Measured properties

formula, source, cell volume V
"LaSb (NaCl type (B1), Fm-3m, 8 atoms per cell)", measured, "272.1 Å³, or 34.01 Å³ per atom"
"Ba14CaN6Na7 (R-3c, hexagonal axes, Z = 6, 293 K)", measured, "7048 Å³, or 41.95 Å³ per atom"
"CsCoF3 (R-3m, hexagonal axes, Z = 9, diffraction)", measured, "751.2 Å³, or 16.69 Å³ per atom"
"K2SrNb6Cl18 (R-3, hexagonal axes, Z = 3, 273 K, diffraction)", measured, "1944 Å³, or 24.00 Å³ per atom"
"KF (cubic NaCl, Fm-3m, Z = 4)", measured, "153 Å³, or 19.12 Å³ per atom"
"SmN (NaCl type, Fm-3m, 8 atoms per cell)", measured, "128.6 Å³, or 16.08 Å³ per atom"
"Tl3AsS3 (ellisite, R3m, 21 atoms per cell, hexagonal axes, X-ray diffraction)", measured, "554.4 Å³, or 26.40 Å³ per atom"
"TiSi2 (Fddd, 24 atoms per cell, diffraction)", measured, "339.4 Å³, or 14.14 Å³ per atom"
"CaH2 (Pnma, Z = 4, 150 K, diffraction)", measured, "146.9 Å³, or 12.25 Å³ per atom"
"KH4C3S3N3O (P-1, Z = 4, 299 K, diffraction)", measured, "849.6 Å³, or 14.16 Å³ per atom"
"YB6 (Pm-3m, Z = 1, polycrystal)", measured, "69.03 Å³, or 9.86 Å³ per atom"
"Sc2O3 (D5_3 (bixbyite type), Ia-3, Z = 16)", measured, "938.3 Å³, or 11.73 Å³ per atom"
"Fe3Mo3C (Fd-3m, 112 atoms per cell, powder X-ray diffraction)", measured, "1373 Å³, or 12.26 Å³ per atom"
"CuPN2 (I-42d, 16 atoms per cell, powder X-ray diffraction)", measured, "154.4 Å³, or 9.65 Å³ per atom"
"GaAgTe2 (I-42d, 16 atoms per cell, diffraction)", measured, "472.1 Å³, or 29.51 Å³ per atom"
"Mg3Dy (BiF3 type, Fm-3m, Z = 4)", measured, "388.4 Å³, or 24.27 Å³ per atom"
"CaC6 (R-3m, hexagonal axes, 21 atoms per cell, X-ray diffraction)", measured, "220.3 Å³, or 10.49 Å³ per atom"
"Mn2SiP4O14 (C2/c, 84 atoms per cell, diffraction)", measured, "1037 Å³, or 12.35 Å³ per atom"
"Zn4B6SO12 (I-43m, 46 atoms per cell, 180 K, diffraction)", measured, "445.1 Å³, or 9.68 Å³ per atom"
"VCoC2N3F5 (Imma, 48 atoms per cell, 296 K, diffraction)", measured, "639.3 Å³, or 13.32 Å³ per atom"
"CoH18CN6ClO3 (P213, Z = 4, diffraction)", measured, "1001 Å³, or 8.35 Å³ per atom"
"Cu2MnAl (L21, Fm-3m, 16 atoms per cell, 298 K)", measured, "210.6 Å³, or 13.17 Å³ per atom"
"NaAsSe2 (Pc, 32 atoms per cell, 100 K, diffraction)", measured, "815.2 Å³, or 25.47 Å³ per atom"
"CeBr3 (P63/m, Z = 2, single crystal)", measured, "244.2 Å³, or 30.52 Å³ per atom"
"MnRh (Pm-3m, 2 atoms per cell)", measured, "28.21 Å³, or 14.10 Å³ per atom"
"SrAlGe (P-6m2, 3 atoms per cell, single crystal, 160 K, single-crystal X-ray diffraction)", measured, "75.38 Å³, or 25.13 Å³ per atom"
"PrZn3P3 (P63/mmc, 14 atoms per cell, single crystal, single-crystal X-ray diffraction)", measured, "282.4 Å³, or 20.17 Å³ per atom"
"S (Fddd, 128 atoms per cell, diffraction)", measured, "3267 Å³, or 25.52 Å³ per atom"
"HoCo2Ge2 (I4/mmm, Z = 2, powder X-ray diffraction)", measured, "157.6 Å³, or 15.76 Å³ per atom"
"GaFeO3 (orthorhombic Pna21, Pna21, Z = 8, powder, 300 K, Pna21 setting, XRD Rietveld refinement)", measured, "418 Å³, or 10.45 Å³ per atom"
"Hf3N4 (I-43d, 28 atoms per cell, diffraction)", measured, "300.9 Å³, or 10.75 Å³ per atom"
"ZnH6C4N3Cl (P21/c, Z = 4, 293 K, diffraction)", measured, "686.8 Å³, or 11.45 Å³ per atom"